We ran r2SCAN+rVV10 on Hf(TeO3)F2 (P-1) and found that its cell volume per atom is 16 Å³ per atom.
We ran r²SCAN on BaMgSi (barium magnesium silicide) (P4/nmm) and found that its cell volume per atom is 28 Å³ per atom. Experimentally, it has a volume of 27.88 Å³/atom (diffraction).
When ZnAl2S4 (zinc aluminum sulfide) (Fd-3m) is calculated with PET-OMat-S+D3(BJ) (machine-learned potential), the cell volume per atom is 18 Å³ per atom. As measured, ZnAl2S4 (Fd-3m) has a volume of 17.88 Å³/atom (diffraction).
When wurtzite AlN (+1.2% equibiaxial strain in (0001)) is calculated with r2SCAN+D4, the cell volume per atom is 10 Å³ per atom. In experiments on unstrained AlN (P63mc), the volume is 10.43 Å³/atom (diffraction).
We ran SevenNet-l3i5 (machine-learned potential) on Ba2InVO6 (Fm-3m) and found that its cell volume per atom is 14 Å³ per atom.
We ran GGA-PBE on BeB6 (beryllium boride) (C2/m) and found that its cell volume per atom is 7 Å³ per atom.
We ran r²SCAN on C14 Laves phase CaCd2 and found that its cell volume per atom is 25 Å³ per atom.
We ran r2SCAN+rVV10 on K2NiP (potassium nickel phosphide) (P-6m2) and found that its cell volume per atom is 28 Å³ per atom.
When zinc-blende InSb (F-43m) is calculated with GGA-PBEsol, the cell volume per atom is 35 Å³ per atom. Experimentally, InSb (F-43m) has a volume of 34.12 Å³/atom (diffraction).
We ran GGA-PBEsol on the Ag-In compound AgIn (C2/m) and found that its cell volume per atom is 20 Å³ per atom.
We ran GGA-PBE on B2 ZrRu (Pm-3m) (+1.5% equibiaxial strain in (001)) and found that its cell volume per atom is 18 Å³ per atom. As measured, unstrained ZrRu (Pm-3m) has a volume of 17.16 Å³/atom (diffraction).
When rhombohedral BaTiO3 (R3m) (-1.5% uniaxial strain along [0001]) is calculated with LDA, the cell volume per atom is 12 Å³ per atom. Experimentally, unstrained BaTiO3 (R3m) has a volume of 12.84 Å³/atom (diffraction).